compound; symmetry; case; functional; volume [A^3/atom]; lab value
rubidium silver telluride Rb3AgTe2; R-3c; -; r²SCAN+rVV10; 46; -
TaAsP; P-1; -; DFT-r2SCAN; 17; -
barium molybdenum fluoride Ba2MoF8; C2/m; -; r²SCAN+U; 18; -
silver indium diselenide; P42/m; -0.5% uniaxial strain along [100]; PET-MAD-S 1.6 (machine-learned potential); 33; unstrained AgInSe2 (I-42d): volume 27.27 Å³/atom (diffraction)
hafnium zirconium nitride Hf2Zr2N3; R3m; -; DFT-PBEsol; 13; -
strontium platinum aluminum phosphide Sr2Pt6AlP; R-3m; -; DFT-r2SCAN; 20; -
intermetallic WMnIr6; P-6m2; -; DFT-r2SCAN; 14; -
barium zinc silicide Ba4Zn3Si5; P-6m2; -; DFT-r2SCAN; 27; -